Simulation summary

According to r2SCAN, tetragonal LaZrZn2 (#123) has a real permittivity ε′ at 633 nm of -0.20 and an imaginary dielectric function ε_2(633 nm) of 19. According to r2SCAN+rVV10, tetragonal Hg2GeTe4 (#82) has a m_h* (ab plane) of 0.39 m₀ and a hole effective mass along c of 0.43 m₀. In the lab, Hg2GeTe4 (I-4) shows a hole mass of 0.21 m_e (polycrystal, 323 K, density-of-states mass from Seebeck and Hall data). At the r2SCAN+SOC level, hexagonal KBiZn4O7 (#186) shows a spin-orbit-induced spin splitting in the valence band of 4 meV and a magnitude of the conduction-band spin splitting of 0.00 meV. At the r2SCAN level, triclinic RbHf4Ta2N9 (#2) shows a net magnetization of 0.00 μB per atom. According to r2SCAN+rVV10, orthorhombic Rb3PaPo4 (#65) has an energy above the hull (EAH) of 33 meV per atom, an energy of cohesion of 3.33 eV/atom, a mass per unit volume of 6.17 g/cm^3 and a formation energy per atom including spin-orbit coupling of -0.896 eV/atom. According to r2SCAN, tetragonal HfZr5In4 (#123) has a compression modulus of 100 GPa. At the r2SCAN level, VPdCu (P4/nmm) shows a (ρλ)_max (worst transport axis) of 15.0 ×10⁻¹⁶ Ω m² and a spin polarization P of the electric current of 9 %. According to HSE06, monoclinic K2LiBS3 (#5) has a calculated direct band gap of 4.17 eV and a calculated electronic band gap E_g with SOC included of 4.09 eV. At the r2SCAN level, monoclinic EuGa (#12) shows a colour parameter L* of 77, an a* value of 0.00, a CIELAB b* of 6 and a chroma C* of 6. According to r2SCAN, tetragonal Hf5Ru4Pd (#123) has an ω_p of 4.04 eV, a √⟨v_F²⟩ of 4.80 ×10⁵ m/s, a resistivity–mean free path product (ρλ) of 15.6 ×10⁻¹⁶ Ω m², a minimum plasma frequency of 3.95 eV, an ω_p,max of 4.22 eV and a resistivity × MFP along the best axis of 13.9 ×10⁻¹⁶ Ω m². According to r2SCAN, CeRhSi3 (I4mm) has a Rh–Si nearest-neighbor distance of 2.36 Å and a Ce–Si nearest-neighbor distance of 3.10 Å. According to r2SCAN+rVV10, tetragonal Hg4Te2SeS (#121) (remark: has imaginary modes; without LO-TO splitting) has a highest-frequency Γ mode without LO–TO splitting of 237 cm^-1. At the r2SCAN level, tetragonal Gd4AsSe3 (#139) shows a mass per unit volume of 7.84 g/cm^3, an energy above the lowest-energy combination of other phases of 1 meV per atom, an energy of cohesion of 5.32 eV/atom and a total DOS at the Fermi energy of 0.47 per eV per atom. At the r2SCAN level, tetragonal Rb2NpO4 (#139) shows a Np–O nearest-neighbor distance of 1.91 Å and a Rb–O nearest-neighbor distance of 2.92 Å. According to HSE06, the Y–Si complex (Y_Zr–Si_Zr) in monoclinic ZrO2 (remark: the host may rearrange around Si_Zr–Y_Zr(+1); the host may rearrange around Y_Zr(+1)) has a binding energy E_b (positive = bound) for Fermi level at the host's own trapped hole's level of 0.46 eV. According to r2SCAN, cubic HgIr2S4 (#227) has a V_zz at the S nucleus of 1.06 ×10²¹ V/m², an electric field gradient asymmetry η at the sulfur nucleus of 0.00, a magnitude of C_Q(S) of 1.77 MHz and a highest nuclear quadrupole resonance frequency of sulfur of 0.885 MHz. According to r2SCAN, Ti2TaZn (P4/mmm) has a λ_dip (reflectance) of 740 nm and a dip reflectivity R_dip of 50 %. According to r2SCAN+U, YCrO3 (R-3c) has a largest on-site spin moment (sphere-integrated) of 2.36 μB, a splitting between spin-up and spin-down bands averaged over the top 1 eV of filled states of 0.032 eV, an average spin splitting within 1 eV above the conduction band minimum of 0.017 eV and an altermagnetic stabilisation energy, min E_other − min E_AM of 13 meV per magnetic atom. Experimentally, YCrO3 (Pnma) has an ordered moment of 2.96 μB (for Cr, 4.2 K). At the r2SCAN level, tetragonal Sr2Pd4As3P (#115) shows an unscreened Drude plasma frequency ħω_p of 3.97 eV, a lowest principal unscreened plasma frequency of 2.37 eV, an energy of the lowest-lying plasmon of 14.85 eV, a LSPR quality factor −ε′/ε″ (λ = 633 nm) of 0.92, a solar energy absorption of an opaque layer of 39 % and a luminous transmittance of a 10 nm thick film of 51 %. According to r2SCAN, the (11-21) surface of HfPtAl (P-62m) (ending in 2 Pt over 2 Hf and, on the other side, ending in PtAl over Hf) has an average surface energy of the two slab faces of 1.84 J/m2 and a mean tensile surface stress averaged over in-plane directions of 1.8 N/m. According to r2SCAN+rVV10, Ruddlesden-Popper Ba3Zr2S7 (#136) has a ΔH_f of -2.21 eV/atom. According to r2SCAN, cubic YCd3 (#225) has an energy below which phonons contribute half of the electrical resistivity at 77 K of 7.2 meV. At the TPSSh level, tetragonal In2GaAl2P5 (#119) shows a calculated minimum direct band gap of 2.143 eV. According to r2SCAN, monoclinic BaCr5S8 (#12) has a DOS at the Fermi level of 0.55 per eV per atom. According to r2SCAN+rVV10, orthorhombic PtSeO4 (#63) has an electron effective mass m* of 0.50 m₀. At the HSE06 level, rhombohedral RhF3 (#167) shows a high-frequency dielectric constant ε_∞ of 3.71, an optical refractive index of 1.93, an optical birefringence of 0.072, an optical reflectivity at photon energies below E_g of 0.100 and an optical polarizability of 5.30 Å³ per formula unit. According to r2SCAN, cubic FrCsAgAlCl6 (#216) has a calculated minimum direct band gap of 2.890 eV. According to HSE06+SOC, p-type conduction in tetragonal Ba2Zn3As2O2 (#139) has a maximum PF/τ at room temperature with a Seebeck coefficient of at least 100 μV/K in magnitude of 5.4 ×10¹⁰ W/(m K² s) and a maximum PF/τ at 600 K with a Seebeck coefficient of at least 100 μV/K in magnitude of 22 ×10¹⁰ W/(m K² s). At the r2SCAN level, trigonal Zr2Ni4GaSb (#164) shows an absorption cross section per particle volume (C_abs/V) for a small sphere immersed in water, 400 to 700 nm of 11 μm²/μm³ and an absorption cross section per particle volume (C_abs/V) for a small sphere immersed in water, 700 to 1350 nm of 5.4 μm²/μm³. At the r2SCAN with HSE06 band edges level, interstitial Mo (Mo_i) in orthorhombic Lu2Mo3O12 shows a number of unpaired electrons in the +5 charge state of 1, a number of unpaired electrons in the +4 charge state of 0.00, a number of unpaired electrons in the +3 charge state of 1, a number of unpaired electrons in the +2 charge state of 2, a number of unpaired electrons in the +1 charge state of 3 and a number of unpaired electrons in the 0 charge state of 2. According to r2SCAN with HSE06 band edges, a W atom occupying a Ta lattice site (W_Ta) in beta-Li3TaO4 (#15) has a number of unpaired electrons in the +1 charge state of 0.00, a number of unpaired electrons in the 0 charge state of 1, a number of unpaired electrons in the -1 charge state of 0.00, a number of unpaired electrons in the -2 charge state of 1 and a number of unpaired electrons in the -3 charge state of 0.00. According to r2SCAN, Hf2NiRuSb2 (I-42d) has a V_zz at the Sb nucleus of -6.92 ×10²¹ V/m², an electric field gradient asymmetry η at the antimony nucleus of 0.99, a magnitude of C_Q(Sb) of 90.9 MHz and a highest nuclear quadrupole resonance frequency of antimony of 24.1 MHz.